Computed values

r2SCAN, of the electrons alone run on Tl2SrI4 in I4/mmm finished: birefringence = 0.065, refractive index = 2.208
WC run on ordered BeTe0.25Se0.75 in P-43m finished: calculated band gap = 1.9 eV
DFT (r2SCAN) run on LuOs3Be2 in P6/mmm, NSP calculation finished: density = 14.60 g/cm³, cohesive energy = 6.22 eV/atom, states at Fermi level = 0.59 per eV per atom
DFT (r2SCAN) run on α-Ti in P63/mmc finished: density of states within about 0.2 eV of the Fermi level = 0.902 states/eV per atom, mean Fermi velocity = 3.159 10⁵ m/s, Drude plasma energy (mean over directions) = 3.906 eV, Drude plasma energy (in the basal plane) = 3.844 eV, Drude plasma energy (along c) = 4.027 eV, resistivity times mean free path, ρλ (mean over directions) = 12.07 10⁻¹⁶ Ω m² [expt.: plasma energy = 2.52 eV (Drude fit by eye to infrared optical constants)]
DFT (r2SCAN) run on InRhV2O8 in C2/m finished: formation energy = -2.1 eV/atom
DFT (r2SCAN) run on TiAl (titanium monoaluminide) in I4_1/amd finished: density of states within about 0.2 eV of the Fermi level = 0.481 states/eV per atom, mean Fermi velocity = 3.380 10⁵ m/s, Drude plasma energy (mean over directions) = 2.881 eV, Drude plasma energy (in the basal plane) = 2.748 eV, Drude plasma energy (along c) = 3.131 eV, resistivity times mean free path, ρλ (mean over directions) = 22.73 10⁻¹⁶ Ω m²
DFT (r2SCAN) run on thortveitite-type indium digermanate finished: volume = 13 Å³/atom [expt.: volume = 12.73 Å³/atom (300 K, diffraction)]
DFT (PBE) run on GdMgCuAu in F-43m finished: shear modulus = 10 GPa, Young's modulus = 30 GPa
DFT (r2SCAN) run on Mn3Al4Si2 in I4/mmm finished: density = 4.82 g/cm³, energy above competing phases = 27 meV/atom, cohesive energy = 3.98 eV/atom, states at Fermi level = 0.13 per eV per atom
PET-OMat-S (machine-learned potential) run on rock-salt zirconium(III) nitride in Fm-3m, biaxially strained by -1.5% in the (001) plane finished: energy relative to the unstrained cell = 9.682 meV/atom, mean in-plane stress, positive in tension = -8.952 GPa
rSCAN run on Hf2Si (dihafnium silicide) in I4/mcm finished: density of states within about 0.2 eV of the Fermi level = 0.352 states/eV per atom
DFT (PBEsol) run on pyrite-type RuS2 in Pa-3 finished: calculated smallest direct gap = 0.758 eV [expt.: smallest direct gap = 1.85 eV]
DFT (r2SCAN) run on SnIF in Ama2 finished: density = 4.83 g/cm³, energy above competing phases = 45 meV/atom, cohesive energy = 3.23 eV/atom
DFT (PBE) run on BaH2B2O3 in P31m finished: volume = 10 Å³/atom
DFT (PBE) run on Ca2AlF7 in Cc finished: magnetic moment = 0.0 μB/atom
r2SCAN+rVV10 run on CsK4LiSb2 in P63/mmc finished: calculated band gap = 1.0 eV
DFT (r2SCAN) run on Hf7Ti2P in P-6m2 finished: density = 11.07 g/cm³, energy above competing phases = 165 meV/atom, cohesive energy = 5.94 eV/atom, states at Fermi level = 0.58 per eV per atom
hybrid DFT (HSE06) run on LiB2O3 in P-1 finished: calculated least direct gap = 4.31 eV
DFT (PBE) run on ScGe in Pnma finished: magnetic moment = 0.0 μB/atom
DFT (PBE) run on VFe2Co in Fm-3m finished: density = 7.85 g/cm³, cohesive energy = 5.14 eV/atom, states at Fermi level = 1.39 per eV per atom
r2SCAN+rVV10 run on NaNH2 (sodium azanide) in C2/m finished: formation energy = -0.4 eV/atom [expt.: NaNH2 (Fddd): formation enthalpy = -28.4 kcal/mol (298 K)]
DFT (PBE) run on Be3B2O3N2 in Pmn2_1 finished: formation energy = -2.0 eV/atom
DFT (r2SCAN) run on caesium silver antimony bromide double perovskite finished: electronic permittivity by r2SCAN = 5.10
DFT (r2SCAN) run on Ga2PSb in P-4m2 finished: volume = 24 Å³/atom
diffusion Monte Carlo on cohesion (with LDA's fixed nodes) run on YBiTeSe2 in R3m finished: cohesive energy by diffusion Monte Carlo = 4.25 eV per atom
DFT (r2SCAN) run on NaInF2 in R-3m finished: calculated band gap = 0.0 eV
DFT (PBE) run on BeSO4 in I-4 finished: shear modulus = 34 GPa, Young's modulus = 76 GPa
phonons alone in r2SCAN, at 300 K run on Th3Si5H in P-62m finished: mean free path of electrons at 300 K in r2SCAN = 3.1 nm
r2SCAN+U run on MnTcO3 in R3c finished: lead of parallel spins with both orders on one structure = -182.1 meV per magnetic atom, change of the lead of parallel spins for each 1% more volume = 7.89 meV per magnetic atom, excess volume of parallel spins over the opposed order = 2.10 %, size of the moments with parallel spins over that in the opposed order = 1.05
r2SCAN+U run on CsMn2F6 in Imma finished: spin polarisation of a current along its best direction = 0.0 %, largest altermagnetic splitting = 0.00 eV, mean altermagnetic splitting = 0.000 eV, lead of the best altermagnetic order over the best other = -32.6 meV per magnetic atom
DFT (r2SCAN) run on Mg2InCr3S8 in R-3m finished: calculated least direct gap = 2.01 eV
DFT (r2SCAN) run on Cu4V2O9 in P-1 finished: formation energy = -1.5 eV/atom